Simulation summary

1. RbCuF3 (P4/mbm): r2SCAN+rVV10 volume 13.8 Å³ per atom
2. Al2BP3 (Imm2, orthorhombic): GGA-PBEsol calculated band gap 0.72 eV
3. BaClSbSn (Amm2, orthorhombic), on the lattice of PbSnSbCl: AM05 calculated band gap 0.00 eV
4. ScInN2 (R3m), -0.8% biaxial strain in the (0001) plane: GGA-PBEsol bulk modulus 148 GPa
5. CdLiO3Tl (C2/m, monoclinic): r²SCAN volume 12.4 Å³ per atom
6. C2TaV (R3m, rhombohedral): GGA-PBEsol resistivity times mean free path, ρλ (mean over directions) 11.09 10⁻¹⁶ Ω m², resistivity times mean free path, ρλ (in the basal plane) 10.33 10⁻¹⁶ Ω m², resistivity times mean free path, ρλ (along c) 13.03 10⁻¹⁶ Ω m², Poisson's ratio (Hill average) 0.354, longitudinal speed of sound in a polycrystal 6.083 km/s, transverse speed of sound in a polycrystal 2.895 km/s
7. CaCdGe (P4/nmm, tetragonal): GGA-PBE formation energy -0.45 eV per atom
8. Rb3AlS3 (C2/m): HSE06 calculated band gap 3.76 eV
9. LiC (Immm), at 8 GPa: r²SCAN volume 10.0 Å³ per atom; vs expt.: LiC (Immm) at ambient pressure: volume = 11.99 Å³/atom (diffraction)
10. CaCd2N (P4/nmm, tetragonal): GGA-PBE volume 19.1 Å³ per atom
11. α-elemental gallium, +1% uniaxial strain along [100]: revPBE+D3(BJ) density of states within about 0.2 eV of the Fermi level 0.217 states/eV per atom, mean Fermi velocity 7.963 10⁵ m/s, uniaxial stress, positive in tension 0.423 GPa
12. body-centered cubic gold: GGA-PBEsol density of states within about 0.2 eV of the Fermi level 0.284 states/eV per atom, mean Fermi velocity 13.98 10⁵ m/s
13. KPd2Se3 (R-3m, rhombohedral): r²SCAN electronic permittivity 10.93
14. BiLaNb2O8 (C2, monoclinic): r²SCAN calculated band gap 3.39 eV
15. BaNbO6Sb (Pc, monoclinic): r²SCAN (remark: without LO-TO splitting) highest zone-center phonon 805 cm⁻¹
16. Cl9Pb3Sc (R-3, rhombohedral): r2SCAN, of the electrons alone, at long wavelengths refractive index 2.001, birefringence 0.033
17. CuFeO5Tl2 (P-6m2, hexagonal): r²SCAN magnetic moment 0.00 μB per atom
18. CHfN3Ti3 (Pm-3m, cubic): r²SCAN magnetic moment 0.00 μB per atom
19. CuCd7Rh15TiO32 (R3m): r²SCAN volume 12.0 Å³ per atom
20. mercury in a 400 nm film of Ga19In17N36 with a doping density of 1×10^17 cm^-3: VASP (PBE+U) level above the valence edge 0.7167 eV
21. CsNaF2 (P4/mmm): GGA-PBEsol density 3.722 g/cm³, mean distance to the nearest neighbour 2.769 Å, mean distance from Cs to its 6 nearest neighbours 2.786 Å, mean distance from Na to its 6 nearest neighbours 2.786 Å
22. YBeC2 (Pbam): r²SCAN formation energy -0.24 eV per atom
23. AlF6Lu (Fm-3m, cubic): r²SCAN volume 15.2 Å³ per atom
24. Li2AlB4 (R-3m): r²SCAN share of sunlight that a flat surface absorbs 45 %, plasmonic quality −ε1/ε2 at 555 nm 0.00, reflectance at 555 nm 40 %, contrast of the reflectance between polarisations at 555 nm 5 points, ratio of the second-greatest to the greatest of the three principal plasma energies 1
25. scheelite-type F4SrZn: GGA-PBE density 4.19 g/cm³, energy above competing phases -3 meV/atom, cohesive energy 4.34 eV/atom
26. Bi5SbTe9 (Cm, monoclinic), freestanding sheet, 1 layer: r2SCAN+D3(BJ) cleavage energy 0.31 J/m²
27. Li2O2 (R-3): r²SCAN formation energy -1.41 eV per atom; vs expt.: Li2O2 (hexagonal, P63/mmc): formation enthalpy = -636 kJ/mol, or -1.65 eV/atom
28. CsCl-type AuLu, +1.5% biaxial strain in the (001) plane: CHGNet 0.3.0 (machine-learned potential) lowest optical phonon at the zone centre (negative if imaginary) 44.82 cm⁻¹
29. Se4Ta2Tl (P-3m1, trigonal): GGA-PBEsol phonon-limited resistivity at 300 K along the best direction 92.70 μΩ cm, ratio of the highest to the lowest resistivity by direction 4.53, resistivity at 300 K of a square wire 8 nm wide 111.0 μΩ cm
30. Ca impurity in Al10Ga26N36: VASP (PBE) level above the valence edge 0.5117 eV, barrier to hole capture 0.0764 eV, DLTS peak temperature 231 K, radiative electron capture coefficient 0.862 10⁻¹³ cm³/s
31. Co2GdLaO6 (Pmn21, orthorhombic): r²SCAN calculated least direct gap 0.80 eV
32. CaCl6Ra2 (P-62m, hexagonal): r2SCAN+rVV10 calculated band gap 4.64 eV